| crystal | space group | system | theory | remark | result | experiment |
|---|---|---|---|---|---|---|
| Co<sub>5</sub>Fe<sub>12</sub>Ce<sub>2</sub> | R-3m | - | r2SCAN | - | mean Bader charge (Ce) 1.38 e; mean Bader charge (Fe) -0.10 e; mean Bader charge (Co) -0.32 e | - |
| Ba2Cu2STeSe | Cm | - | HSE06 | - | shortest distance from Ba to its first shell of neighbours 3.005 Å; longest distance from Ba to its first shell of neighbours 3.054 Å | - |
| ordered Mg<sub>0.5</sub>Zn<sub>0.5</sub>Se | P3m1 | free holes | r2SCAN+SOC | - | Seebeck coefficient at 600 K (doping 1e+18 per cm³) 664 μV/K; Seebeck coefficient at 600 K (doping 1e+19 per cm³) 466 μV/K; Seebeck coefficient at 600 K (doping 1e+20 per cm³) 272 μV/K; Seebeck coefficient at 600 K (doping 1e+21 per cm³) 108 μV/K | - |
| VKRb<sub>2</sub>S<sub>4</sub> | Pmmn | - | r2SCAN+rVV10 | - | electron mass (along a) 1.1 m_e; electron mass (along b) 2.3 m_e; electron mass (along c) 2.5 m_e | - |
| Al<sub>2</sub>CoMn | P4/mmm | - | r2SCAN | metallic, and in good metals electrons carry most of the heat | electronic thermal conductivity by Wiedemann Franz at 300 K (PBEsol) 74 W/(m K); bulk over shear modulus 1.18; longitudinal sound speed 6.70 km/s; transverse sound speed 4.22 km/s; mean sound speed 4.65 km/s; Debye temperature 598 K; minimum lattice thermal conductivity 1.6 W/(m K) | - |
| aluminum trihydride | R-3c | - | optB86b-vdW | - | volume 8.3 Å³ per atom | AlH3 (Pnnm): volume = 9.52 Å³/atom (293 K, diffraction) |
| AuK<sub>5</sub>As<sub>2</sub> | R-3m | - | r2SCAN | - | calculated band gap 1.26 eV | - |
| Ti<sub>12</sub>La<sub>2</sub>Ba<sub>9</sub>O<sub>36</sub>(10-10) surface | P3m1 | - | r2SCAN | - | surface energy 1.02 J/m² | - |
| ordered Sr<sub>0.2</sub>Ca<sub>0.8</sub>Te | I4/mmm | calculated at 600 K | r2SCAN+rVV10 | - | cubic forces at classical thermal displacements percent of harmonic 28; four phonon percent of heat carrying phonons scattering 18; tunnelling percent of conductivity 6 | - |
| Sr<sub>3</sub>P<sub>4</sub> (110) [Fdd2]/ZnP<sub>2</sub> (001) [P4<sub>3</sub>2<sub>1</sub>2] junction | - | - | r2SCAN+rVV10 with HSE06 band edges | - | valence offset (film less substrate) 0.279 eV; conduction offset (film less substrate) -0.346 eV | - |
| Ga2TeSeS | #9 | - | r2SCAN+rVV10 | - | elastic constant (C44) 20.1 GPa; elastic constant (C55) 16.6 GPa; elastic constant (C66) 27.8 GPa; elastic constant (C15) -3.3 GPa; elastic constant (C25) 1.4 GPa; elastic constant (C35) -4.3 GPa | - |
| titanium orthosilicate(110) surface | F-43m | O termination above TiSiO<sub>2</sub>, from the bulk band edges | r2SCAN | - | surface ionization energy 9.32 eV | - |
| SnSc<sub>4</sub>GeN | Cmcm | - | r2SCAN | - | net spin moment (with spin-orbit coupling) 0.75 μB per formula unit | - |
| FeNi12In3 | P4/mmm | - | r2SCAN | - | magnetic moment 0.51 μB per atom | - |
| Mn<sub>2</sub>ZnRb<sub>3</sub>F<sub>9</sub> | P-3m1 | - | r2SCAN+U | - | hole mass (in the ab plane) 16 m_e | - |
| scheelite-type zirconium(IV) silicate | - | +1.5% biaxial strain in (110), no Poisson relaxation | HSE06+BSE | - | binding energy of the lowest direct exciton 0.792 eV; energy of the lowest bright exciton 5.220 eV; refractive index at 589 nm with excitons 2.122 | unstrained ZrSiO4 (zircon, I41/amd): refractive index = 2 |
| TlK<sub>2</sub>Rb<sub>3</sub>F<sub>6</sub> | C2/m | - | r2SCAN shifted to the HSE06 gap | - | refractive index at long wavelengths 1.54; electronic permittivity 2.37; refractive index at 589 nm 1.56; birefringence at long wavelengths 0.009; birefringence at 589 nm 0.012; Abbe number 42 | - |
| elemental sulfur | P3<sub>2</sub>21 | - | r2SCAN+rVV10 | - | density 2.24 g/cm³; energy above competing phases 22 meV/atom; cohesive energy 3.03 eV/atom | S (Fddd): cohesive energy = 276.98 kJ/mol, or 2.8707 eV per atom (atomisation enthalpy at 298 K); S (S8 molecular solid, Fddd): density = 2.07 g/cm³ (298 K) |
| AlPd<sub>2</sub>Hf<sub>2</sub>Sb | I-42d | germanium atom occupying an antimony lattice site | r2SCAN with HSE06 band edges | - | transition level above valence band (0/-1) 0.05 eV; transition level below conduction band (0/-1) 0.64 eV | - |
| CuLi<sub>2</sub>Br<sub>2</sub>Cl | Cmc2<sub>1</sub> | - | r2SCAN | - | field gradient Vzz (Li) -0.027 ×10²¹ V/m²; field gradient's asymmetry (Li) 0.12; quadrupole coupling size (Li) 0.026 MHz; highest NQR line (Li) 0.013 MHz; field gradient Vzz (Cu) -0.79 ×10²¹ V/m²; field gradient's asymmetry (Cu) 0.37 | - |
| nickel metasilicate | C2/c | - | r2SCAN+U | - | Neel temperature 16 K; mean field temperature 38 K; Curie Weiss temperature 28 K | - |
| InSn2SbSe5 | Cmc21 | - | HSE06 | - | calculated least direct gap 1.38 eV; calculated band gap with spin-orbit coupling 1.10 eV; calculated least direct gap with spin-orbit coupling 1.29 eV | - |
| CdSe | R3m | electrons | r2SCAN+SOC | - | highest power factor over relaxation time (300 K) 1.2 ×10¹⁰ W/(m K² s); highest power factor over relaxation time (600 K) 3.4 ×10¹⁰ W/(m K² s); highest power factor over relaxation time (900 K) 6.1 ×10¹⁰ W/(m K² s) | - |
| Mn2CrGeS6 | R3 | at 600 K | r2SCAN | - | cubic forces at classical thermal displacements percent of harmonic 26; four phonon percent of heat carrying phonons scattering 9; tunnelling percent of conductivity 23 | - |